Computed values

r²SCAN run on CaGeO3 perovskite (Pnma) finished: formation energy from the elements = -2.47 eV atom⁻¹; vs experiment: CaGeO3 (P-1): formation enthalpy -1280 kJ/mol, or -2.66 eV/atom (298 K, thermochemical tables)
GGA-PBE run on monoclinic RbBS3 (P21/c) finished: formation energy from the elements = -0.72 eV atom⁻¹
optB86b-vdW run on laitakarite (Bi4Se3) finished: formation energy from the elements = -0.28 eV atom⁻¹
r2SCAN+rVV10 run on tetragonal MgCuAs (P4/nmm) finished: formation energy from the elements = -0.43 eV atom⁻¹
r²SCAN run on trigonal TaNb2C3 (P-3m1) finished: formation energy from the elements = -0.71 eV atom⁻¹
r2SCAN+rVV10 run on orthorhombic BaNiHfSe3 (Cmcm) finished: formation energy from the elements = -1.52 eV atom⁻¹
LDA run on cubic Mg8PbSi3 (Pm-3m) finished: formation energy from the elements = -0.09 eV atom⁻¹
r²SCAN run on cubic NaBa2NpO6 (Fm-3m) finished: formation energy from the elements = -2.90 eV atom⁻¹